First-principles data

BaMn2As2 (barium manganese arsenide) (No. 139) by r2SCAN → cell volume per atom 23.4 Å^3/atom
CsAgGeF6 (P312) by r2SCAN → cell volume per atom 20.0 Å^3/atom
RhNiCu2Al4 (No. 74) by r2SCAN → cell volume per atom 12.7 Å^3/atom
La2PuS5 (Pnma) by r2SCAN → cell volume per atom 23.5 Å^3/atom
La2CuZn (No. 160) by r²SCAN+D3(BJ) → cell volume per atom 24.5 Å^3/atom
C5H5CdIN6O (No. 14) by r²SCAN+rVV10 → cell volume per atom 14.0 Å^3/atom; vs experimental value: volume 14.42 Å³/atom (296 K, diffraction)
Cs2AgAuCd2Se4 (C2/m) by SevenNet-0 (machine-learned potential) → cell volume per atom 33.3 Å^3/atom
Mg6Zn2Al (Immm) by r2SCAN → cell volume per atom 20.0 Å^3/atom
Tl3AsS3 (R3m), +1.6% biaxial strain in the (0001) plane by PBEsol → cell volume per atom 26.0 Å^3/atom; vs experimental value: unstrained Tl3AsS3 (R3m): volume 26.41 Å³/atom (diffraction)
C10H6S2 (No. 2) by r²SCAN+D3(BJ)-ATM → cell volume per atom 11.3 Å^3/atom; vs experimental value: volume 11.80 Å³/atom (298 K, diffraction)
wurtzite gallium arsenide by r²SCANh → cell volume per atom 22.6 Å^3/atom; vs experimental value: GaAs (F-43m): volume 22.59 Å³/atom (diffraction)
Ba2SnTiO6 (Fm-3m) by SCAN → cell volume per atom 13.4 Å^3/atom
Nb4MoGe3 (No. 140) by optPBE-vdW → cell volume per atom 16.6 Å^3/atom
Ag2In4Ni2Bi3Sb (No. 5) by r2SCAN → cell volume per atom 22.4 Å^3/atom
Hf2TaMoS4Se4 (C2/m) by rVV10 (remark: not the ground state) → cell volume per atom 22.7 Å^3/atom
Pb3ZrTi2O9 (Cm) by r2SCAN → cell volume per atom 13.5 Å^3/atom
ordered MgSi0.75Ge0.25N2 (No. 1), +2.4% uniaxial strain along [010] by PBEsol → cell volume per atom 11.0 Å^3/atom
NiCuSn8 (No. 21) by PBEsol → cell volume per atom 22.7 Å^3/atom
Rb3KZn2Pb2 (Pm) by WC → cell volume per atom 37.7 Å^3/atom
Sc5Cr (No. 65) by r2SCAN (remark: not the ground state) → cell volume per atom 23.0 Å^3/atom
GaAl3PAs3 (Cm) by PBEsol → cell volume per atom 22.2 Å^3/atom
Ta3Ge (No. 82), +1.5% biaxial strain in the (001) plane by r2SCAN → cell volume per atom 17.7 Å^3/atom
LaCo3Ge2 (No. 194) by r2SCAN → cell volume per atom 16.6 Å^3/atom
monoclinic thallium gallium diselenide, no spin by r²SCAN+rVV10 → cell volume per atom 27.8 Å^3/atom; vs experimental value: TlGaSe2 (C2/c): volume 28.00 Å³/atom (diffraction)
Ba2SrO3 (Immm), -1.5% uniaxial strain along [010] by PBEsol → cell volume per atom 19.2 Å^3/atom
MgTlAsCl6 (No. 149) by LDA → cell volume per atom 26.7 Å^3/atom
La2SbO2 (No. 139) by LDA → cell volume per atom 21.7 Å^3/atom
ZrSn3O8 (No. 13) by r2SCAN → cell volume per atom 12.0 Å^3/atom
ordered K0.5Li0.5NpCl4 (No. 2) by r²SCAN+rVV10 → cell volume per atom 28.9 Å^3/atom
Sr2Ir2Al3 (C2/m) by r2SCAN → cell volume per atom 21.8 Å^3/atom
ordered Cd0.5Hg0.5Se (No. 8) by HSE06 → cell volume per atom 29.3 Å^3/atom
3R-tantalum carbosulfide, +3% biaxial strain in the (0001) plane by r²SCAN+D3(BJ) → cell volume per atom 16.4 Å^3/atom